DFT results

Compound; Symmetry; System; expt.; Theory; Remark; Result
beta-beryllium monoxide; -; F substitutional on O; -; r2SCAN with HSE06 band edges; -; "transition level above valence band (+1/-1) 7.43 eV; transition level below conduction band (+1/-1) 1.70 eV"
Cu3 Nb1; Pmmn, orthorhombic; -; -; DFT-r2SCAN; -; "nearest neighbours (Cu–Cu) 2.52 Å; nearest neighbours (Nb–Cu) 2.59 Å"
Cd2Zn3STe4; R3m; -; -; Stillinger-Weber (force field); without LO-TO splitting; highest zone-center phonon 387 cm-1
cubic ScAl3 (110)/monoclinic TiS3 (001) contact; -; -; -; r2SCAN+rVV10 with HSE06 band edges; this method failed a lab check: a barrier's change between two metals on one substrate; "electron barrier 0.134 eV; hole barrier 0.952 eV"
cubic bismuth(III) fluoride; -; -; volume 12.10 Å³/atom (295 K, diffraction); DFT-PBEsol; -; volume 12 Å³/atom
Cu1 Ga1 In1; F-43m, cubic; -; -; DFT-r2SCAN; -; "wavelength (dip in reflectance) 690 nm; reflectance (dip in reflectance) 53 %"
Al3 Ir2 Ni1 Sc1 Zr2; Amm2, orthorhombic; -; -; DFT-r2SCAN; -; "absorption of a small sphere in water (400 to 700 nm) 13 μm²/μm³; absorption of a small sphere in water (700 to 1350 nm) 4.9 μm²/μm³"
Au1 Rh1 Zn2; P4/mmm, tetragonal; -; -; DFT-r2SCAN; -; "interband ε2 (3 eV) 14; interband ε2 (5 eV) 6.5"
Zn2GaSbO6; R3; -; -; DFT-r2SCAN; -; formation energy -1.7 eV/atom
Ag1 Ca1 Sb1; Pnma, orthorhombic; Fe substitutional on Ca; -; r2SCAN with HSE06 band edges; -; "unpaired electrons (charge 0) 4; unpaired electrons (charge -1) 3"
Au1 Ni1 Rh1 Sn1; F-43m, cubic; -; -; DFT-r2SCAN; -; "electrons per atom (filled shells, Sn 5s) 1.4; band centre from the Fermi level (filled shells, Sn 5s) -8.51 eV; electrons per atom (filled shells, Sn 5p) 2.8; band centre from the Fermi level (filled shells, Sn 5p) -4.35 eV"
NiCo2Se4; Fd-3m; -; -; DFT-r2SCAN; -; "interband ε2 (3 eV) 12; interband ε2 (5 eV) 5.0"
As3 B1 In4 N2; R3m, rhombohedral; -; -; DFT-PBEsol; -; volume 20 Å³/atom
Nd1 O8 Rb1 W2; C2/c, monoclinic; -; -; DFT-r2SCAN; -; static dielectric constant 12
bilayer with PtSSe on top of ZrS2; -; -; -; r2SCAN+rVV10; -; "binding energy 14.56 meV/Å²; spacing 3.365 Å; interface dipole -0.111 eV"
Ba1 Ni2 Si2; Cmcm, orthorhombic; -; -; DFT-r2SCAN; -; "rms displacement along one axis at 0 K (Ba) 0.042 Å; rms displacement along one axis at 0 K (Ni) 0.043 Å; rms displacement along one axis at 0 K (Si) 0.050 Å"
Pd4 Ti1 Zn3; I4/mmm, tetragonal; -; -; DFT-r2SCAN; -; "quadrupole coupling size (Pd) 36.2 MHz; highest NQR line (Pd) 9.83 MHz"
a-GeO2; -; Ru substitutional on Ge; -; DFT-HSE06; "this method missed its lab check; a learned potential made the glass; often inside a band"; "standard deviation over sites of the vertical level above valence band (charge +1 to +2) 0.31 eV; standard deviation over sites of the vertical level above valence band (charge 0 to -1) 0.53 eV"
RbLiMoO4; P63; -; -; DFT-r2SCAN; -; magnetic moment 0.0 μB/atom
BiCuTe2; P3m1; (0001) surface; -; DFT-r2SCAN; -; surface energy 0.1 J/m2
Al4 Au1 Ba2 Zn3; P-4m2, tetragonal; -; -; DFT-r2SCAN; -; "nearest neighbours (Au–Al) 2.61 Å; nearest neighbours (Zn–Al) 2.61 Å; nearest neighbours (Ba–Zn) 3.47 Å"
Al1 Ga1 In1 N3; Cm, monoclinic; under biaxial strain of +1.6% in the (010) plane; -; PBEsol on HSE06 bands + SOC; -; "electron mobility at 300 K (mean over directions) 1076 cm²/(V s); electron mobility at 300 K (in the strained plane, on average) 1103 cm²/(V s); electron mobility at 300 K (normal to the strained plane) 1021 cm²/(V s); hole mobility at 300 K (mean over directions) 37.55 cm²/(V s); hole mobility at 300 K (in the strained plane, on average) 8.931 cm²/(V s); hole mobility at 300 K (normal to the strained plane) 94.79 cm²/(V s)"
FeCo4Zn2; Cmmm; -; -; DFT-r2SCAN; -; "unscreened plasma energy of free electrons 6.21 eV; least unscreened plasma energy over polarisations 5.98 eV; lowest plasmon 14.20 eV; plasmonic quality −ε1/ε2 at 633 nm 0.35; sunlight absorbed by an opaque piece 32 %; daylight through a 10 nm film 25 %"
Ir1 O9 V3; C2/c, monoclinic; H interstitial defect, at the chemical potential limit most favorable to the defect; -; r2SCAN with HSE06 band edges; -; formation energy with Fermi level in mid gap 0.59 eV